Calculated properties

an estimate of Ce³⁺'s light (r2SCAN+U ΔSCF and a learned potential's force constants) predicts that Li2SrCaCuPN4 (P21) has an estimated Ce³⁺ Stokes shift of 0.42 eV and an estimated spectral width of each of the two luminescence bands of trivalent cerium at 300 K of 267 meV. r²SCAN predicts that tetragonal LiFe2Ir4Ga (I4_1/amd) has a site magnetic moment (max.) of 3.35 Bohr magnetons, a magnetization of 0.93 T, a Fermi-level spin polarization magnitude of 55 % and an energy of the lowest non-ferromagnetic order relative to the ferromagnetic state of 126 meV per magnetic atom. r²SCAN gives orthorhombic Zr4GaN2 (Cmcm) a resistivity ρ at 300 K of 38 μΩ·cm. r²SCAN predicts that orthorhombic In2GaSn3 (Cmmm) has an intensity reflection coefficient at 450 nm of 89 %, an intensity reflection coefficient at 550 nm of 89 %, an intensity reflection coefficient at 633 nm of 87 % and an intensity reflection coefficient at 650 nm of 87 %. r²SCAN predicts that trigonal TiV3W2 (P-3m1) has a Ti 3d partial density of states at the Fermi level per eV per Ti atom of 0.35, a V 3d partial density of states at the Fermi level per eV per V atom of 0.64 and a W 5d partial density of states at the Fermi level per eV per W atom of 0.25. r²SCAN gives tetragonal CoNi4Zn5 (P4/mmm) a mean Bader effective charge Q_B of Co of -0.04 e, a mean Bader effective charge Q_B of Ni of -0.24 e and a mean Bader effective charge Q_B of Zn of 0.20 e. PBEsol gives tetragonal TaZn2Sb (I-4m2) a cell volume per atom of 17 A^3/atom. r2SCAN + SOC gives electrons as charge carriers in trigonal SbB2O4F (P3_2) a 900 K Seebeck coefficient when doped to 1e+18 carriers per cubic centimeter of -780 μV/K, a 900 K Seebeck coefficient when doped to 1e+19 carriers per cubic centimeter of -581 μV/K, a 900 K Seebeck coefficient when doped to 1e+20 carriers per cubic centimeter of -383 μV/K and a 900 K Seebeck coefficient when doped to 1e+21 carriers per cubic centimeter of -186 μV/K. r2SCAN with HSE06 band edges predicts that W_Zn in monoclinic Zn2WO4 (C2/c) has a zero-phonon line (ZPL) for electron capture at q = +1 of 1.31 eV, a Franck-Condon shift d_FC for capture of an electron by a center of charge +1 of 0.45 eV, an average vibrational quantum for electron capture by a centre of charge +1 of 55 meV and a S (Huang–Rhys, lower bound) for e⁻ capture at q = +1 of 8.2. r²SCAN predicts that orthorhombic Ir6Zn5Si (Immm) has a plasma frequency ω_p of 6.37 eV, an rms Fermi velocity ⟨v_F²⟩^(1/2) of 8.43 ×10⁵ m/s, an electrical resistivity times electron MFP of 10.5 ×10⁻¹⁶ Ω m², a minimum plasma frequency of 6.14 eV, a largest principal value of ω_p of 6.63 eV and an electrical resistivity times electron mean free path (ρ·λ) for transport along the best axis of 9.97 ×10⁻¹⁶ Ω m². r²SCAN predicts that trigonal Mg6Ir2Pd (P-3m1) has an energy width ΔE of the hyperbolic window of 0.00 eV and a mean imaginary dielectric constant ε₂ due to interband transitions at wavelengths of 800 to 2500 nm of 38. r2SCAN+U shifted to the HSE06 gap gives tetragonal CoFeAlO4 (P4_122) a n_∞ of 2.01, an electronic contribution to the dielectric constant of 4.05, a refractive index at a wavelength of 589 nm of 2.08, an optical anisotropy Δn in the long-wavelength limit of 0.000, an optical anisotropy Δn (589 nm) of 0.000 and an Abbe coefficient of 18. r2SCAN+U predicts that orthorhombic NiTeO4 (Imma) has an elastic modulus c44 of 71.8 GPa, an elastic modulus c55 of 55.7 GPa and an elastic modulus c66 of 34.1 GPa. r2SCAN+rVV10 predicts that a Pnnm CuSe2 (101)/F-43m AlAs (100) stack (remark: this method failed a lab check: work of separation) has an interfacial work of separation of 1.21 J m-2. r²SCAN gives orthorhombic BaAg2TiS4 (I222) a vibrational free energy F_vib at T = 50 K of 30 meV per atom, a vibrational free energy F_vib at T = 100 K of 24 meV per atom, a vibrational free energy F_vib at T = 200 K of -1 meV per atom, a vibrational free energy F_vib at T = 298 K of -36 meV per atom, a vibrational free energy F_vib at T = 600 K of -185 meV per atom and a vibrational free energy F_vib at T = 1000 K of -442 meV per atom. r²SCAN gives tetragonal ScNiZn5 (P4/mmm) an Im ε_inter at ħω = 3 eV of 11 and an Im ε_inter at ħω = 5 eV of 6.7. r2SCAN+rVV10 gives belloite (Cu(OH)Cl) an elastic modulus c44 of 31.3 GPa, an elastic modulus c55 of 29.0 GPa, an elastic modulus c66 of 18.3 GPa, an elastic modulus c15 of -1.5 GPa, an elastic modulus c25 of -7.5 GPa and an elastic modulus c35 of -10.2 GPa. r2SCAN + SOC predicts that p-type transport in trigonal BaGa2H2 (P-3m1) (remark: The undoped crystal's own electrons and holes change the coefficient by 10 μV/K or more up to 10²⁰ per cm³ at 300 K, up to 10²⁰ at 600 K and up to 10²⁰ at 900 K, and the second set's often at heavier doping and lower temperature too. Those values, of which some even have their sign reversed, hang on the overlap, and on giving electrons and holes the same relaxation time. r2SCAN can close a real gap. HSE06 gives these bands no gap) has a maximum power factor per unit relaxation time (PF/τ) at 300 K of 2.4 ×10¹⁰ W/(m K² s), a maximum power factor per unit relaxation time (PF/τ) at 600 K of 8.4 ×10¹⁰ W/(m K² s) and a maximum power factor per unit relaxation time (PF/τ) at 900 K of 18 ×10¹⁰ W/(m K² s). r2SCAN+rVV10 gives trigonal CsLiNbCl6 (P-31c) an E_above_hull of 68 meV per atom, a cohesive energy (E_coh) of 3.78 eV per atom and a mass per unit volume of 2.67 g/cm^3. HSE06 gives CsHg(NO3)Cl2 (P63/mmc) a calculated E_g of 4.8 eV. As measured, it has a band gap of 3.1 eV. r²SCAN predicts that the (001) surface of monoclinic Rh3Bi4 (C2/m) (remark: on (001), next to Rh) has a CH4 dissociation barrier starting from the gas-phase molecule at the r2SCAN level of 1.06 eV, an activation barrier E_a for CH4(ads) dissociation calculated with the r2SCAN functional of 1.13 eV, a r2SCAN saddle-point energy for CH4 dissociation of 1.06 eV and an adsorption energy ΔE_ads of CH4 dissociated into neighboring fragments, calculated with r2SCAN of 0.93 eV. DD-r2SCANH with spin-orbit coupling predicts that monoclinic silver plumbite (Ag2PbO2) (C2/c) has a DD-r2SCANH minimum direct gap minus fundamental gap of 0.37 eV. r²SCAN gives PrOsPO (P4/nmm) a Pr 5d orbital occupancy per atom of 1.5, a Pr 5d-band center vs. E_F (occupied states) of -4.08 eV, an Os 5d orbital occupancy per atom of 7.2, an Os 5d-band center vs. E_F (occupied states) of -2.95 eV, a P 3p orbital occupancy per atom of 3.5 and a P 3p-band center vs. E_F (occupied states) of -4.64 eV. r2SCAN+rVV10 gives cubic GaTh4Se3 (Pm-3m) a N(E_F) of 0.77 per eV per atom. PBEsol gives MnTaMoIr (P-43m) a calculated E_g of 0.0 eV. HSE06 + SOC gives electrons as charge carriers in triclinic arsenic oxide trifluoride (AsOF3) (P1) a 900 K Seebeck coefficient when doped to 1e+18 carriers per cubic centimeter of -601 μV/K, a 900 K Seebeck coefficient when doped to 1e+19 carriers per cubic centimeter of -404 μV/K, a 900 K Seebeck coefficient when doped to 1e+20 carriers per cubic centimeter of -214 μV/K and a 900 K Seebeck coefficient when doped to 1e+21 carriers per cubic centimeter of -75 μV/K. r2SCAN+rVV10 predicts that a Fm-3m CoSi2 (111)/Pm-3m LaMg (111) stack, lattice match 2 has an interfacial work of separation of 2.93 J m-2, a shortest distance across the interface of 2.70 Å and a Φ(CoSi2) − Φ(LaMg) of 2.74 eV. r²SCAN predicts that Ca3Mg2In (P4/mmm) has a cell volume per atom of 30 A^3/atom. r²SCAN predicts that hexagonal BaGaSn (P6_3/mmc) has a Bader volume averaged over Ba sites of 29.9 Å3, a Bader volume averaged over Ga sites of 27.2 Å3 and a Bader volume averaged over Sn sites of 38.6 Å3. r2SCAN+rVV10 with HSE06 band edges gives the I-42d CdSnP2 (110)/P-4m2 InGaAs2 (100) [zincblende (110)] heterointerface (remark: not checked against measurements) a VBM of CdSnP2 relative to InGaAs2 of -0.48 eV and a CBM of CdSnP2 relative to InGaAs2 of 0.16 eV. r2SCAN+rVV10 gives hexagonal Ca3PtSn3Bi2 (P-62m) a Bader volume averaged over Ca sites of 15.3 Å3, a Bader volume averaged over Pt sites of 27.1 Å3, a Bader volume averaged over Sn sites of 29.6 Å3 and a Bader volume averaged over Bi sites of 42.6 Å3. HSE06 predicts that Cl_S in rock-salt magnesium sulphide (Fm-3m) (remark: further charges may be stable) has a (+1/0) thermodynamic transition level above the valence band edge of 3.78 eV and a (+1/0) thermodynamic transition level below the conduction band edge of 0.02 eV.